r2SCAN+rVV10 predicts that TiNb3Se6 in P6322, hexagonal has a mean atomic volume of 20.4 Å³ per atom. r2SCAN+rVV10 predicts that PtTe2 in Cmcm, orthorhombic has a mean atomic volume of 24.8 Å³ per atom. Experimentally, PtTe2 (P-3m1) has a volume of 24.43 Å³/atom (diffraction). r2SCAN predicts that CuMnHfS4 in Imma, orthorhombic has a mean atomic volume of 19.1 Å³ per atom. r2SCAN predicts that La2RhZn in P2/m, monoclinic has a mean atomic volume of 25.1 Å³ per atom. r2SCAN+SOC gives KAgC2 in P4/mmm, tetragonal a mean atomic volume of 23.9 Å³ per atom. PET-OMat-S (machine-learned potential) predicts that Ce3YO in Pm-3m, cubic (at 0.5 GPa) has a mean atomic volume of 24.1 Å³ per atom. r2SCAN+U predicts that PbHgMnO4 in Imma, orthorhombic has a mean atomic volume of 14.3 Å³ per atom. LDA gives MgPt6Ag in Fm-3m, cubic a mean atomic volume of 14.9 Å³ per atom. r2SCAN gives Al3NP2 in P3m1, trigonal (-1% biaxial strain in the (0001) plane) a mean atomic volume of 16.6 Å³ per atom. MACE-MPA-0 (machine-learned potential) predicts that RuGe in P6/mmm, hexagonal has a mean atomic volume of 16.7 Å³ per atom. r2SCAN predicts that NbW3 in P4/mmm, tetragonal has a mean atomic volume of 16.3 Å³ per atom. r2SCAN gives Pa5Se4S in R-3m, rhombohedral (no spin) a mean atomic volume of 23.0 Å³ per atom. r2SCAN+rVV10 gives LaGaBr in P-3m1 a mean atomic volume of 29.2 Å³ per atom. PET-OMAD-S (machine-learned potential) gives Li2HgSiSe4 in C2, monoclinic a mean atomic volume of 23.9 Å³ per atom. r2SCAN predicts that mitrofanovite Pt3Te4 has a mean atomic volume of 24.4 Å³ per atom. Experimentally, it has a volume of 23.21 Å³/atom (diffraction). MACE-MPA-0 (machine-learned potential) gives Ag2SnS2Te in Cmc21, orthorhombic a mean atomic volume of 27.9 Å³ per atom.